Computed values

We ran r²SCAN on La3CdAlS7 [#173] and found that its refractive indices for light polarised (across c) is 2.519 and its refractive indices for light polarised (along c) is 2.522.
We ran r²SCAN on Mg4HgS5 [R3m] and found that its refractive indices for light polarised (across c) is 2.137 and its refractive indices for light polarised (along c) is 2.068.
We ran r²SCAN on β-NaFeO2-type MgSnN2 and found that its refractive indices for light polarised (along a) is 2.358, its refractive indices for light polarised (along b) is 2.303 and its refractive indices for light polarised (along c) is 2.379.
When MgCdO2 [Cm] is calculated with r²SCAN, the refractive indices for light polarised (at θ = 56° from z and φ = 0° from x) is 1.973, the refractive indices for light polarised (at θ = 34° from z and φ = 180° from x) is 1.984 and the refractive indices for light polarised (along b) is 1.984.
We ran r²SCAN on Sr3B6O11F2 [#4] and found that its refractive indices for light polarised (at θ = 34° from z and φ = 180° from x) is 1.597, its refractive indices for light polarised (at θ = 56° from z and φ = 0° from x) is 1.639 and its refractive indices for light polarised (along b) is 1.639.
We ran r²SCAN and r²SCAN+rVV10 on Mg2TeSe [#122] and found that its refractive indices for light polarised (across c) is 2.161 and its refractive indices for light polarised (along c) is 2.163.
We ran r²SCAN and r²SCAN+rVV10 on BaAg2ZrS4 [#23] and found that its refractive indices for light polarised (along a) is 2.589, its refractive indices for light polarised (along b) is 2.562 and its refractive indices for light polarised (along c) is 2.509.
We ran r²SCAN on MgBeS2 [Cm] and found that its refractive indices for light polarised (at θ = 57° from z and φ = 0° from x) is 2.080, its refractive indices for light polarised (at θ = 33° from z and φ = 180° from x) is 2.087 and its refractive indices for light polarised (along b) is 2.091.
We ran r²SCAN on Ba(ClO3)2 [#43] and found that its refractive indices for light polarised (along a) is 1.604, its refractive indices for light polarised (along b) is 1.610 and its refractive indices for light polarised (along c) is 1.553.
We ran r²SCAN and r²SCAN+rVV10 on CsSmSiS4 [#19] and found that its refractive indices for light polarised (along a) is 2.165, its refractive indices for light polarised (along b) is 2.123 and its refractive indices for light polarised (along c) is 1.954.
We ran r²SCAN on SrHfGe2O7 [C2] and found that its refractive indices for light polarised (at θ = 28° from z and φ = 180° from x) is 1.816, its refractive indices for light polarised (along b) is 1.832 and its refractive indices for light polarised (at θ = 62° from z and φ = 0° from x) is 1.861.
We ran r²SCAN on Sr3CaHf4O12 [Pm] and found that its refractive indices for light polarised (along b) is 2.016, its refractive indices for light polarised (at θ = 28° from z and φ = 0° from x) is 2.019 and its refractive indices for light polarised (at θ = 62° from z and φ = 180° from x) is 2.027.
We ran r²SCAN on hexagonal CaAl2O4 and found that its refractive indices for light polarised (across c) is 1.671 and its refractive indices for light polarised (along c) is 1.656. Experimentally, CaAl2O4 (P21/c) has a refractive index of 1.643 (at 589 nm, single value) and a refractive index of 1.643 (at 589 nm).
When SeF [P1] is calculated with r²SCAN and r²SCAN+rVV10, the refractive indices for light polarised (at θ = 55° from z and φ = 92° from x) is 1.850, the refractive indices for light polarised (at θ = 36° from z and φ = −81° from x) is 1.868 and the refractive indices for light polarised (at θ = 86° from z and φ = −175° from x) is 2.595.
We ran r²SCAN on brushite CaHPO4·2H2O and found that its refractive indices for light polarised (at θ = 27° from z and φ = 180° from x) is 1.568, its refractive indices for light polarised (at θ = 63° from z and φ = 0° from x) is 1.572 and its refractive indices for light polarised (along b) is 1.579. In the lab, it shows a refractive index of 1.546 (brushite, at 589 nm, single listed index).
We ran r²SCAN on CdC2H3PO3·H2O [Pmn21] and found that its refractive indices for light polarised (along a) is 1.615, its refractive indices for light polarised (along b) is 1.689 and its refractive indices for light polarised (along c) is 1.717.
We ran r²SCAN on CuMgInTe3 [#8] and found that its refractive indices for light polarised (along b) is 2.884, its refractive indices for light polarised (at θ = 89° from z and φ = 180° from x) is 2.906 and its refractive indices for light polarised (at θ = 1° from z and φ = 0° from x) is 2.934.
When AgCu2PS4 [#31] is calculated with r²SCAN, the refractive indices for light polarised (along a) is 2.766, the refractive indices for light polarised (along b) is 2.786 and the refractive indices for light polarised (along c) is 2.842.
When BaCaMgP2 [Cmc21] is calculated with r²SCAN and r²SCAN+rVV10, the refractive indices for light polarised (along a) is 2.737, the refractive indices for light polarised (along b) is 2.755 and the refractive indices for light polarised (along c) is 2.720.
We ran r²SCAN and r²SCAN+rVV10 on InAlP2Se8 [#16] and found that its refractive indices for light polarised (along a) is 2.276, its refractive indices for light polarised (along b) is 2.269 and its refractive indices for light polarised (along c) is 2.212.
When Ag2CdSiSe2S2 [#5] is calculated with r²SCAN, the refractive indices for light polarised (at θ = 53° from z and φ = 180° from x) is 2.524, the refractive indices for light polarised (along b) is 2.531 and the refractive indices for light polarised (at θ = 37° from z and φ = 0° from x) is 2.578.
When chalcopyrite AgGaS2 is calculated with r²SCAN, the refractive indices for light polarised (across c) is 2.521 and the refractive indices for light polarised (along c) is 2.459. When it is measured, the refractive index is 2.4164 (at 2000 nm, in the basal plane, prism) and the refractive index is 2.47 (single crystal, at 694 nm, along c, 293 K).
We ran r²SCAN on CsBrO3 [#160] and found that its refractive indices for light polarised (across c) is 1.688 and its refractive indices for light polarised (along c) is 1.566. When it is measured, the refractive index is 1.608 (hexagonal, at 589 nm, in the basal plane) and the refractive index is 1.601 (powder, at 589 nm, along c, grain immersion in white light).
We ran r²SCAN on V2MoO8 [#8] and found that its refractive indices for light polarised (at θ = 4° from z and φ = 0° from x) is 1.983, its refractive indices for light polarised (along b) is 2.543 and its refractive indices for light polarised (at θ = 86° from z and φ = 180° from x) is 2.608.
When MoS2 [P-6m2] is calculated with r²SCAN and r²SCAN+rVV10, the refractive indices for light polarised (across c) is 3.772 and the refractive indices for light polarised (along c) is 2.244. In the lab, MoS2 (2H molybdenite, P63/mmc) shows a refractive index of 4.33 (at 589 nm, in the basal plane). In the lab, MoS2 (hexagonal, P63/mmc) shows a refractive index of 4.7 (at 589 nm, single value for anisotropic crystal).
We ran r²SCAN on Ag2SiO3 [#19] and found that its refractive indices for light polarised (along a) is 2.072, its refractive indices for light polarised (along b) is 2.106 and its refractive indices for light polarised (along c) is 2.074.
When CuBe2GaSe4 [I-42m] is calculated with r²SCAN, the refractive indices for light polarised (across c) is 2.634 and the refractive indices for light polarised (along c) is 2.649.